First-principles data

formula & theory & remark & result & measured \\
\hline
HP-Bi$_2$O$_3$ & HSE06 hybrid DFT & - & volume 16.3 A^3/atom & Bi2O3 (P-421c): volume = 16.91 Å³/atom (diffraction) \\
film of MoSi$_2$(001) on BaTe(100) & r²SCAN+rVV10 & this method failed a lab check: work of separation & work of separation (WoS) 0.85 J m-2 & - \\